Simulation summary

Formula  Symmetry  Case  Functional  Remark  Result  lab value
ErAgTe2  P3m1  -  hybrid DFT (HSE06)  4f levels left out  calculated band gap 1.73 eV  -
α-tantalum hemicarbide  -  -3.6% biaxial strain in the (0001) plane  DFT (r2SCAN)  -  density of states within about 0.2 eV of the Fermi level 0.207 states/eV per atom; Drude plasma energy (mean over directions) 3.932 eV; Drude plasma energy (in the basal plane) 3.934 eV; Drude plasma energy (along c) 3.929 eV; resistivity times mean free path, ρλ (mean over directions) 21.34 10⁻¹⁶ Ω m²; resistivity times mean free path, ρλ (in the basal plane) 21.22 10⁻¹⁶ Ω m²  -
TlAcTe2 (thallium actinium telluride)  R-3m, No. 166  -  optB88-vdW  -  net magnetic moment 0.00 μB per atom  -
zuktamrurite (iron diphosphide)  -  -  GW (G0W0@PBEsol)  -  calculated smallest direct gap 0.934 eV  -
KMgP (potassium magnesium phosphide)  P4/nmm, No. 129  -  DFT (r2SCAN)  -  shear modulus 22 GPa; Young's modulus 54 GPa  -
zinc oxide  F-43m, No. 216  +2.4% biaxial strain in the (001) plane, other dimensions held  Tersoff (force field)  -  lowest optical phonon at the zone centre (negative if imaginary) 557.2 cm⁻¹  -
Pt5AlP (platinum aluminum phosphide)  P4/mmm, No. 123  on the lattice of Pt5InP  DFT (r2SCAN)  -  calculated band gap 0.00 eV  -
TaNiTe5  Cmcm  -  r2SCAN+rVV10  -  formation energy -0.33 eV per atom  -
aluminum nitride  -  at 2 GPa  PET-OMat-S (machine-learned potential)  -  volume 10.5 Å³ per atom  AlN (P63mc) at ambient pressure: volume 10.43 Å³/atom (diffraction)
rock-salt lanthanum monosulfide  -  -2.4% biaxial strain in the (001) plane, other dimensions held  PET-OMat-S (machine-learned potential)  -  lowest optical phonon at the zone centre (negative if imaginary) 251.2 cm⁻¹  -
TmB2C2  I4/mcm, No. 140  -  DFT (r2SCAN)  -  volume 9.8 Å³ per atom  TmB2C2 (P4/mbm): volume 9.86 Å³/atom (diffraction)
potassium formate  Imm2, No. 44  -  DFT (r2SCAN)  -  electronic permittivity 2.05; lowest optical vibration at Γ -132 cm⁻¹; highest vibration at Γ, with the longitudinal shift 2863 cm⁻¹  -
Cs2AgH3 (cesium silver hydride)  C2/m, No. 12  -  DFT (r2SCAN)  -  volume 26.0 Å³ per atom  -
LiMgSiPN4  I-4, No. 82  -  hybrid DFT (HSE06)  -  calculated least direct gap 5.50 eV  -
orthorhombic iron disulfide  -  -  DFT (PBE)  -  volume 13.6 Å³ per atom  volume 13.61 Å³/atom (diffraction)
half-Heusler TiNiGe  F-43m, No. 216  at 12 GPa  DFT (PBEsol)  -  volume 13.7 Å³ per atom  -
silver iodide  Cm, No. 8  -  DFT (r2SCAN)  -  static dielectric constant 12.3  AgI (sphalerite, F-43m): static permittivity 10
AlBN2(11-20)  P3m1, No. 156  7.1 Å film  DFT (PBEsol)  -  surface energy 1.22 J/m²  -
Ba2MgGa3  P6/mmm  -  DFT (r2SCAN)  -  density 4.50 g/cm³; cohesive energy 2.78 eV/atom; states at Fermi level 0.606 per eV per atom  -
Tl2MnTcCl6 (thallium manganese technetium chloride)  C2/m, No. 12  -  hybrid DFT (HSE06)  -  calculated least direct gap 1.78 eV  -
K2MnVF6 (potassium manganese vanadium fluoride)  Fm-3m, No. 225  -  DFT (PBE)  -  density 3.33 g/cm³; energy above competing phases 78 meV/atom; cohesive energy 4.40 eV/atom  -
LiAgS  F-43m  -  r2SCAN+rVV10  -  density 4.63 g/cm³; energy above competing phases 50 meV/atom; cohesive energy 3.38 eV/atom  -
RbLi2YF6 (rubidium lithium yttrium fluoride)  Pmma, No. 51  -  DFT (r2SCAN)  -  net magnetic moment 0.00 μB per atom  -
MgNb2N4 (magnesium niobium nitride)  Fd-3m, No. 227  -  DFT (r2SCAN)  -  net magnetic moment 0.00 μB per atom  -